Computed values

crystal  symmetry  system  method  remark  result  experiment
Mg$_2$CaSb$_2$  No. 164  -0.5% (0001) biaxial strain  DFT-PBEsol  -  a 4.620 Å; lattice parameter c 7.485 Å; crystallographic density D$_x$ 3.986 g/cm³; average nearest-neighbor distance ⟨d$_{NN}$⟩ 2.911 Å; shortest center-to-vertex distance in the Mg coordination polyhedron 2.834 Å; longest Mg–neighbour distance in the first coordination sphere 2.914 Å  unstrained Mg2CaSb2 (Al2CaSi2 type, P-3m1): a = 4.66, c = 7.58 Å (X-ray diffraction), density 3.95 g/cm³ (direct density measurement)
cubic CdF$_2$  -  -  DFT-r2SCAN  -  a 5.404 Å; crystallographic density D$_x$ 6.332 g/cm³; average nearest-neighbor distance ⟨d$_{NN}$⟩ 2.340 Å; shortest center-to-vertex distance in the F coordination polyhedron 2.340 Å; longest F–neighbour distance in the first coordination sphere 2.340 Å  a = 5.388 Å, density 6.3 g/cm³ (298 K)
MoSi2-type Ti2Pd  I4/mmm  -  DFT-PBEsol  -  a 3.089 Å; lattice parameter c 9.778 Å; crystallographic density D$_x$ 7.196 g/cm³; average nearest-neighbor distance ⟨d$_{NN}$⟩ 2.710 Å  a = 3.09, c = 10.084 Å (C11b)
Nb3Sb  Pm-3n  at 6 GPa  DFT-PBEsol  -  a 5.184 Å; crystallographic density D$_x$ 9.544 g/cm³; average nearest-neighbor distance ⟨d$_{NN}$⟩ 2.669 Å; shortest center-to-vertex distance in the Nb coordination polyhedron 2.592 Å; longest Nb–neighbour distance in the first coordination sphere 3.175 Å; relative volume change -2.962 %  Nb3Sb (Pm-3n) at ambient pressure: a = 5.26 Å (powder); Nb3Sb (β-W, Pm-3n) at ambient pressure: density 8.83 g/cm³
NiDySb  No. 216  -  DFT-PBEsol  -  a 6.266 Å  a = 6.298 Å (MgAgAs type (half-Heusler))
δ-Ni$_2$Al$_3$  -  -  DFT-PBEsol  -  a 3.998 Å; lattice parameter c 4.874 Å; crystallographic density D$_x$ 4.882 g/cm³; average nearest-neighbor distance ⟨d$_{NN}$⟩ 2.420 Å  a = 4.04, c = 4.9 Å (D5_13 type), density 4.9 g/cm³
TiHf$_3$C$_2$N$_2$  No. 99  -  DFT-PBE  -  a 3.217 Å; lattice parameter c 9.055 Å  -
hcp Cd  -  under an applied pressure of 4 GPa  DFT-r2SCAN  doubtful: the cell's symmetry or starting geometry may have kept it from a lower structure  a 3.070 Å; lattice parameter c 4.944 Å; crystallographic density D$_x$ 9.252 g/cm³; average nearest-neighbor distance ⟨d$_{NN}$⟩ 3.042 Å; shortest center-to-vertex distance in the Cd coordination polyhedron 3.042 Å; longest Cd–neighbour distance in the first coordination sphere 3.070 Å  Cd (hcp, P63/mmc) at ambient pressure: a = 2.98, c = 5.62 Å (298 K); Cd (hexagonal, P63/mmc) at ambient pressure: density 8.65 g/cm³ (298 K)
CaAl2Si2-type Cd$_2$BaAs$_2$  No. 164  -  DFT-PBEsol  -  a 4.507 Å; lattice parameter c 7.620 Å; crystallographic density D$_x$ 6.344 g/cm³; average nearest-neighbor distance ⟨d$_{NN}$⟩ 2.840 Å  a = 4.492, c = 7.689 Å (powder X-ray diffraction)
WC-type ZrTe  -  ε_[0001] = +1.2%, uniaxial  DFT-r2SCAN  -  a 3.788 Å; lattice parameter c 3.915 Å; crystallographic density D$_x$ 7.471 g/cm³; average nearest-neighbor distance ⟨d$_{NN}$⟩ 2.935 Å; shortest center-to-vertex distance in the Te coordination polyhedron 2.935 Å; longest Te–neighbour distance in the first coordination sphere 2.935 Å  unstrained ZrTe (P-6m2): a = 3.76, c = 3.86 Å (powder)
MgTa2O6  P42/mnm  Nb substituting for Ta, 1 in 8  DFT-PBEsol  -  a 4.728 Å; lattice parameter c 9.177 Å; mean dopant–neighbour distance over the 6 closest atoms 1.984 Å; change in average atomic volume -0.068 %  -
NiHf$_2$  No. 140  -  DFT-PBEsol  -  a 6.349 Å; lattice parameter c 5.139 Å; crystallographic density D$_x$ 13.33 g/cm³; average nearest-neighbor distance ⟨d$_{NN}$⟩ 2.657 Å  a = 6.405, c = 5.252 Å
AlGaInN$_3$  No. 8  $\mathrm{Ge_{In}}$ center (site 1 of 2), 1 out of 6  DFT-PBE  -  a 12.15 Å; unit-cell parameter b 3.280 Å; lattice parameter c 7.837 Å; mean dopant–neighbour distance over the 4 closest atoms 1.925 Å; change in average atomic volume -0.986 %  -
Zr$_3$O  No. 167  ε_[0001] = +1%, uniaxial  DFT-PBE  -  a 5.642 Å; lattice parameter c 15.79 Å; crystallographic density D$_x$ 6.632 g/cm³; average nearest-neighbor distance ⟨d$_{NN}$⟩ 2.277 Å; shortest center-to-vertex distance in the Zr coordination polyhedron 2.277 Å; longest Zr–neighbour distance in the first coordination sphere 2.277 Å  unstrained Zr3O (R-3c): a = 5.63, c = 15.592 Å (diffraction)
GaYN$_2$  No. 156  -  DFT-PBEsol  -  a 3.519 Å; lattice parameter c 5.450 Å; crystallographic density D$_x$ 5.302 g/cm³; average nearest-neighbor distance ⟨d$_{NN}$⟩ 2.020 Å; shortest center-to-vertex distance in the N coordination polyhedron 1.916 Å; longest N–neighbour distance in the first coordination sphere 2.309 Å  -
hexagonal Ni$_3$N  -  -  DFT-PBEsol  -  a 4.546 Å; lattice parameter c 4.240 Å; crystallographic density D$_x$ 8.320 g/cm³; average nearest-neighbor distance ⟨d$_{NN}$⟩ 1.857 Å  a = 4.622, c = 4.306 Å; Ni3N (hexagonal, P6322): density 7.66 g/cm³